Q: What does DFT-r2SCAN give for TiFe4Ga3 (Pmmm)?
A: The interband ε2 at 0.5 eV is 62, the interband ε2 at 0.75 eV is 52, the interband ε2 at 1 eV is 47, the interband ε2 at 1.25 eV is 37, the interband ε2 at 1.5 eV is 30 and the interband ε2 at 2 eV is 18.

Q: What does DFT-r2SCAN give for Y2SiO4(CO3) (P-1) (at 300 K)?
A: The phonon frequency below which 50% of the heat is carried for a grain size of 100 nm is 86 cm⁻¹ and the phonon frequency below which 90% of the heat is carried for a grain size of 100 nm is 236 cm⁻¹.

Task: estimate the r2SCAN+rVV10 result for silicon zirconium oxide glass (Zr/(Si+Zr) = 0.13) (remark: a learned potential made the glass; the cells have voids).
Answer: constant-volume specific heat (harmonic approximation, 100 K) 0.249 kJ/(kg K), constant-volume specific heat (harmonic approximation, 150 K) 0.384 kJ/(kg K), constant-volume specific heat (harmonic approximation, 200 K) 0.497 kJ/(kg K), constant-volume specific heat (harmonic approximation, 250 K) 0.590 kJ/(kg K), constant-volume specific heat (harmonic approximation, 300 K) 0.669 kJ/(kg K) and constant-volume specific heat (harmonic approximation, 400 K) 0.788 kJ/(kg K)

Task: estimate the DFT-r2SCAN result for ZrTaGa4 (C2/m).
Answer: shear modulus of elasticity 71 GPa and Young's modulus 179 GPa

Task: estimate the DFT-r2SCAN result for Bi2ZnS4 (C2/m) (remark: has imaginary modes).
Answer: most negative phonon frequency -85 cm⁻¹, highest phonon frequency ω_max 343 cm⁻¹ and ωLO,max at Γ 343 cm⁻¹

Q: What does r2SCAN0 give for dhcp La?
A: The La spin moment is 0.00 Bohr magnetons.

Q: What does MACE-MPA-0 (machine-learned potential) give for Nb5Ru (P4/mmm) (biaxially strained by +2% in the (001) plane)?
A: The V/N is 17.8 Å3/atom.

Task: estimate the r2SCAN+U result for Mg2NiWO6 (R3) (600 K).
Answer: phonon frequency below which 50% of the heat is carried for a grain size of 100 nm 76 cm⁻¹ and phonon frequency below which 90% of the heat is carried for a grain size of 100 nm 198 cm⁻¹

Q: What does rSCAN give for Pd2Ga2Al (P-3m1) (remark: doubtful: it includes the strain energy of another functional's geometry)?
A: The formation enthalpy is -0.65 eV atom⁻¹.

Q: What does DFT-r2SCAN give for SrLaPd4In2 (P-6m2)?
A: The 5s orbital population per In atom (occupied states) is 1.3, the barycentre of the filled part of the In 5s band referenced to the Fermi energy is -5.90 eV, the 5p orbital population per In atom (occupied states) is 2.1 and the barycentre of the filled part of the In 5p band referenced to the Fermi energy is -2.56 eV.

Task: estimate the DFT-r2SCAN result for SiN2 (Pa-3) (biaxially strained by +2.4% in the (001) plane).
Answer: lowest zone-center optical phonon frequency (negative if imaginary) 395.2 cm⁻¹, relative permittivity εr (electronic contribution, averaged over directions) 5.325 and mean long-wavelength refractive index 2.308

Task: estimate the DFT-PBEsol result for TiMn (P4/nmm).
Answer: lowest zone-center optical phonon frequency (negative if imaginary) 150.0 cm⁻¹

Task: estimate the DFT-PBEsol result for Cu3N (Pm-3m) (+2.25% biaxial strain in the (001) plane) (remark: without LO-TO splitting).
Answer: ω_max(Γ) 716 cm⁻¹
Measurements on Cu3N (cubic anti-ReO3, Pm-3m) find a highest zone-centre phonon of 629.1 cm⁻¹ (film, FTIR reflectivity and transmissivity).

Q: What does r2SCAN+rVV10 give for half-Heusler TaRuSb(110) covered by cubic BP(110), lattice match 2?
A: The work of separation per unit area is 2.39 J/m^2, the shortest film–substrate distance is 2.30 Å and the interface dipole barrier is 1.29 eV.

Task: estimate the r2SCAN+rVV10 result for Sn2P2Se6 (Pc).
Answer: elastic constant C44 19.2 GPa, elastic constant C55 16.5 GPa, elastic constant C66 15.4 GPa, elastic constant C15 -0.4 GPa, elastic constant C25 1.2 GPa and elastic constant C35 5.3 GPa

Q: What does r2SCAN+rVV10 with HSE06 band edges give for a S antisite on the Ge site in GeSeS (P2_1/c) (remark: further charges may be stable)?
A: The double donor level (2+/+) above Ev is 0.75 eV, the double donor level (2+/+) below Ec is 1.86 eV, the donor level (+/0) above Ev is 0.76 eV and the donor level (+/0) below Ec is 1.85 eV.

Task: estimate the DFT-r2SCAN result for Mg3HfZr2N6 (C2/m).
Answer: energy above hull (E_hull) 13 meV atom⁻¹, atomization energy per atom 5.92 eV atom⁻¹, density 6.30 g/cm^3 and formation energy per atom including spin-orbit coupling -1.620 eV atom⁻¹

Task: estimate the r2SCAN+rVV10 with HSE06 band edges result for a vacancy on the Ag sublattice in CsAgO (I4/mmm).
Answer: emission FWHM at 300 K for electron capture in charge state 0 0.36 eV

Task: estimate the r2SCAN with HSE06 band edges result for interstitial O in alpha-La2WO6 (under the most favorable growth conditions for the defect) (remark: further charges may be stable).
Answer: formation energy E_f of the defect with charge +3 for a Fermi level at the top of the valence band -1.10 eV, formation energy E_f of the defect with charge +2 for a Fermi level at the top of the valence band -0.19 eV, formation energy E_f of the defect with charge +1 for a Fermi level at the top of the valence band 0.69 eV, formation energy E_f of the defect with charge 0 for a Fermi level at the top of the valence band 2.09 eV and formation energy E_f of the defect with charge -1 for a Fermi level at the top of the valence band 3.83 eV

Q: What does DFT-r2SCAN give for Zr6N5 (C2/m)?
A: The computed band-gap energy is 0.00 eV.

Task: estimate the r2SCAN+rVV10 result for orthorhombic PbO(100) covered by α-Li2O(111).
Answer: work of separation per unit area 0.29 J/m^2, shortest film–substrate distance 2.91 Å and interface dipole barrier -0.28 eV

Q: What does DFT-HSE06 give for Cs2MgCrS4 (Fddd)?
A: The computed smallest valence-to-conduction band separation at the same k-point is 2.37 eV.

Task: estimate the MS2 result for AlAsSe (P21/m).
Answer: hole eff. mass (directional harmonic avg.) 0.845 m_e

Q: What does r2SCAN+U give for VSbO2Br (P21/m)?
A: The V/N is 17.9 Å3/atom.